compound & method & volume of the conventional unit cell \\
\hline
Cs2CaAg2H4C6S6N6O2 (P21/c, Z = 2, 293 K, diffraction) & experiment & 1161 Å³, or 20.02 Å³ per atom \\
GdRhIn5 (tetragonal, P4/mmm, Z = 1, single crystal, 300 K, synchrotron x-ray diffraction) & experiment & 158.1 Å³, or 22.58 Å³ per atom \\
Mg3N2 (cI80, Ia-3, 80 atoms per cell) & experiment & 991 Å³, or 12.39 Å³ per atom \\
MoB2 (R-3m, hexagonal axes, Z = 6) & experiment & 165.1 Å³, or 9.17 Å³ per atom \\
GdFe4P12 (Im-3, Z = 2, X-ray diffraction) & experiment & 473.6 Å³, or 13.93 Å³ per atom \\
KAl3(OH)6(SO4)2 (alunite, R-3m, hexagonal axes, 78 atoms per cell) & experiment & 731.2 Å³, or 9.37 Å³ per atom \\
HfInAu2 (Fm-3m, 16 atoms per cell, diffraction) & experiment & 276.4 Å³, or 17.28 Å³ per atom \\
TaGe2 (P6222, Z = 3, diffraction) & experiment & 162.9 Å³, or 18.10 Å³ per atom \\
NdNi4In (MgCu4Sn type, F-43m, 24 atoms per cell) & experiment & 360.6 Å³, or 15.03 Å³ per atom \\
CuInCr4S8 (A-site ordered cubic spinel, F-43m, 56 atoms per cell, 300 K, synchrotron powder XRD) & experiment & 1018 Å³, or 18.18 Å³ per atom \\
Na4Si23 (Pm-3n, 54 atoms per cell, diffraction) & experiment & 1060 Å³, or 19.63 Å³ per atom \\
GdFeH8C6N6O4 (Cmcm, 104 atoms per cell, 173 K, diffraction) & experiment & 1286 Å³, or 12.37 Å³ per atom \\
C14H10N2O4PtS4 (P-1, Z = 1, 173 K, diffraction) & experiment & 408.3 Å³, or 11.67 Å³ per atom \\
Li8Ce7Ge10 (Cmmm, 50 atoms per cell, 200 K, diffraction) & experiment & 1039 Å³, or 20.79 Å³ per atom \\
SrAgIn (Imm2, Z = 4, X-ray diffraction) & experiment & 335.7 Å³, or 27.97 Å³ per atom \\
H8C3NCl (P21/c, Z = 4, 296 K, diffraction) & experiment & 490 Å³, or 9.42 Å³ per atom \\
C6H4O3N8 (C2/c, 84 atoms per cell, 293 K, diffraction) & experiment & 931.9 Å³, or 11.09 Å³ per atom \\
OsS2 (pyrite, Pa-3, Z = 4) & experiment & 176.6 Å³, or 14.71 Å³ per atom \\
LuRh2 (Fd-3m, 24 atoms per cell, diffraction) & experiment & 397.9 Å³, or 16.58 Å³ per atom \\
PaCl4 (I41/amd, 20 atoms per cell, diffraction) & experiment & 525 Å³, or 26.25 Å³ per atom \\
CeScSi (I4/mmm, 12 atoms per cell, diffraction) & experiment & 291.1 Å³, or 24.26 Å³ per atom \\
Pr2Zn17 (R-3m, hexagonal axes, Z = 3, diffraction) & experiment & 944.9 Å³, or 16.58 Å³ per atom \\
Cs2LiCeCl6 (elpasolite (cubic K2NaAlF6 type), Fm-3m, Z = 4, powder X-ray diffraction) & experiment & 1216 Å³, or 30.41 Å³ per atom \\
Mg3Si2H4O9 (P31m, 18 atoms per cell, diffraction) & experiment & 178.8 Å³, or 9.94 Å³ per atom \\
NiZn (β, CsCl type, Pm-3m, Z = 1, high-temperature phase, above 890°) & experiment & 24.75 Å³, or 12.37 Å³ per atom \\
Ce4S3(Si2O7) (tetragonal, I41/amd, Z = 8, single crystal) & experiment & 2068 Å³, or 16.16 Å³ per atom \\
AmSi2 (I41/amd, 12 atoms per cell) & experiment & 221.4 Å³, or 18.45 Å³ per atom \\
C10H8Cl2CuN2 (P-1, 46 atoms per cell, 120 K, diffraction) & experiment & 508.9 Å³, or 11.06 Å³ per atom \\
C6H5O2N2I (P-1, 32 atoms per cell, 150 K, diffraction) & experiment & 384.8 Å³, or 12.03 Å³ per atom \\
Ca3TaGa3Si2O14 (P321, Z = 1, single crystal, single-crystal X-ray diffraction) & experiment & 283.6 Å³, or 12.33 Å³ per atom \\
NaFe4Mo5O20 (P-1, 60 atoms per cell, 293 K, diffraction) & experiment & 849.5 Å³, or 14.16 Å³ per atom \\
CuS (P63/mmc, Z = 6, diffraction) & experiment & 205.7 Å³, or 17.14 Å³ per atom \\